PBEsol gives cubic potassium metatantalate ((001) plane strained biaxially by -0.75%) (remark: doubtful) a mean lattice thermal conductivity at 300 K of 15.14 W/(m K), a lattice thermal conductivity across the c axis at 300 K of 15.09 W/(m K), a lattice thermal conductivity along the c axis at 300 K of 15.23 W/(m K) and a mean lattice thermal conductivity at 300 K with a single isotope of each element of 15.22 W/(m K). When unstrained KTaO3 (Pm-3m) is measured, the thermal conductivity is 13.1 W/(m K) (300 K). PET-OMAD-S (machine-learned potential) predicts that zinc-blende boron monophosphide in F-43m, No. 216 (uniaxial strain ∥ [111]: -1%) has a mean lattice thermal conductivity at 300 K of 468.7 W/(m K), a lattice thermal conductivity across the c axis at 300 K of 461.6 W/(m K), a lattice thermal conductivity along the c axis at 300 K of 482.8 W/(m K) and a mean lattice thermal conductivity at 300 K with a single isotope of each element of 520.8 W/(m K). In the lab, unstrained BP (F-43m) shows a thermal conductivity of 490 W/(m K) (295 K, time-domain thermoreflectance), a thermal conductivity of 540 W/(m K) and a thermal conductivity of 350 W/(m K) (300 K). PET-OMAD-S (machine-learned potential) predicts that CaCd2P2 in P-3m1, No. 164 ((0001) plane strained biaxially by +1.2%) has a mean lattice thermal conductivity at 300 K of 2.882 W/(m K), a lattice thermal conductivity across the c axis at 300 K of 3.090 W/(m K), a lattice thermal conductivity along the c axis at 300 K of 2.466 W/(m K) and a mean lattice thermal conductivity at 300 K with a single isotope of each element of 2.919 W/(m K). PET-OMAD-S (machine-learned potential) gives Ga2AlAs3 in I-4m2, No. 119 a mean lattice thermal conductivity at 300 K of 26.57 W/(m K), a lattice thermal conductivity across the c axis at 300 K of 28.59 W/(m K) and a mean lattice thermal conductivity at 300 K with a single isotope of each element of 26.90 W/(m K). PET-MAD-S 1.6 (machine-learned potential) predicts that ScAlAs2 in P-4m2, No. 115 (remark: doubtful) has a mean lattice thermal conductivity at 300 K of 9.900 W/(m K), a lattice thermal conductivity across the c axis at 300 K of 12.26 W/(m K), a lattice thermal conductivity along the c axis at 300 K of 5.176 W/(m K) and a mean lattice thermal conductivity at 300 K with a single isotope of each element of 9.900 W/(m K). PET-OMAD-S+D3(BJ) (machine-learned potential) gives Be2TeSe in P-4m2 a mean lattice thermal conductivity at 300 K of 66.81 W/(m K), a lattice thermal conductivity across the c axis at 300 K of 72.17 W/(m K), a lattice thermal conductivity along the c axis at 300 K of 56.10 W/(m K) and a mean lattice thermal conductivity at 300 K with a single isotope of each element of 102.8 W/(m K). PET-OMat-S (machine-learned potential) predicts that In2ScN3 in P-3m1, No. 164 (remark: doubtful) has a mean lattice thermal conductivity at 300 K of 7.128 W/(m K), a lattice thermal conductivity across the c axis at 300 K of 7.338 W/(m K), a lattice thermal conductivity along the c axis at 300 K of 6.709 W/(m K) and a mean lattice thermal conductivity at 300 K with a single isotope of each element of 7.132 W/(m K). PET-OMAD-S (machine-learned potential) predicts that gallium monoarsenide (external pressure of 3 GPa) has a mean lattice thermal conductivity at 300 K of 35.67 W/(m K) and a mean lattice thermal conductivity at 300 K with a single isotope of each element of 36.41 W/(m K). Measurements on GaAs (F-43m) at ambient pressure find a thermal conductivity of 0.46 W/(cm K) (high resistivity). PET-OMat-S (machine-learned potential) gives KLaS2 in R-3m (at 1.5 GPa) a mean lattice thermal conductivity at 300 K of 4.026 W/(m K), a lattice thermal conductivity across the c axis at 300 K of 4.850 W/(m K), a lattice thermal conductivity along the c axis at 300 K of 2.379 W/(m K) and a mean lattice thermal conductivity at 300 K with a single isotope of each element of 4.049 W/(m K). PET-OMat-S (machine-learned potential) predicts that GaAlP2 in P-4m2, No. 115 has a mean lattice thermal conductivity at 300 K of 43.88 W/(m K), a lattice thermal conductivity across the c axis at 300 K of 47.88 W/(m K), a lattice thermal conductivity along the c axis at 300 K of 35.89 W/(m K) and a mean lattice thermal conductivity at 300 K with a single isotope of each element of 45.07 W/(m K). PET-OMat-S (machine-learned potential) predicts that cubic barium difluoride in Fm-3m, No. 225 has a mean lattice thermal conductivity at 300 K of 5.122 W/(m K) and a mean lattice thermal conductivity at 300 K with a single isotope of each element of 5.131 W/(m K). When it is measured, the thermal conductivity is 0.12 W/(cm K) (fluorite, single crystal, 273 K). PET-OMat-S (machine-learned potential) gives GaAl2P2Sb in Cm, No. 8 (remark: doubtful) a mean lattice thermal conductivity at 300 K of 19.71 W/(m K) and a mean lattice thermal conductivity at 300 K with a single isotope of each element of 20.00 W/(m K). PET-MAD-S 1.6 (machine-learned potential) gives MgZn2O3 in I-4m2, No. 119 ((100) plane strained biaxially by +2%) a mean lattice thermal conductivity at 300 K of 33.25 W/(m K), a lattice thermal conductivity across the c axis at 300 K of 37.14 W/(m K) and a mean lattice thermal conductivity at 300 K with a single isotope of each element of 35.74 W/(m K). PET-OMat-S (machine-learned potential) gives B2AsSb in R3m, No. 160 (external pressure of 8 GPa) a mean lattice thermal conductivity at 300 K of 306.3 W/(m K), a lattice thermal conductivity across the c axis at 300 K of 352.2 W/(m K), a lattice thermal conductivity along the c axis at 300 K of 214.5 W/(m K) and a mean lattice thermal conductivity at 300 K with a single isotope of each element of 370.0 W/(m K). PET-OMAD-S (machine-learned potential) predicts that AlBP2 in P3m1, No. 156 has a mean lattice thermal conductivity at 300 K of 56.45 W/(m K), a lattice thermal conductivity across the c axis at 300 K of 60.08 W/(m K), a lattice thermal conductivity along the c axis at 300 K of 49.21 W/(m K) and a mean lattice thermal conductivity at 300 K with a single isotope of each element of 57.31 W/(m K). PET-OMat-S (machine-learned potential) gives GaBAs2 in P-4m2, No. 115 a mean lattice thermal conductivity at 300 K of 44.09 W/(m K), a lattice thermal conductivity across the c axis at 300 K of 47.58 W/(m K), a lattice thermal conductivity along the c axis at 300 K of 37.12 W/(m K) and a mean lattice thermal conductivity at 300 K with a single isotope of each element of 46.39 W/(m K). PET-OMat-S (machine-learned potential) gives zinc-blende GaP in F-43m a mean lattice thermal conductivity at 300 K of 94.78 W/(m K) and a mean lattice thermal conductivity at 300 K with a single isotope of each element of 104.3 W/(m K). Measurements on it find a thermal conductivity of 75.2 W/(m K) (300 K). PBEsol predicts that cubic boron monoarsenide in F-43m, No. 216 has a mean lattice thermal conductivity at 300 K of 1203 W/(m K) and a mean lattice thermal conductivity at 300 K with a single isotope of each element of 1378 W/(m K). Measurements on it find a thermal conductivity of 1500 W/(m K) (295 K, nanosecond TDTR). PET-OMat-S (machine-learned potential) gives SiGeO4 in Cmmm, No. 65 a mean lattice thermal conductivity at 300 K of 42.29 W/(m K) and a mean lattice thermal conductivity at 300 K with a single isotope of each element of 43.98 W/(m K).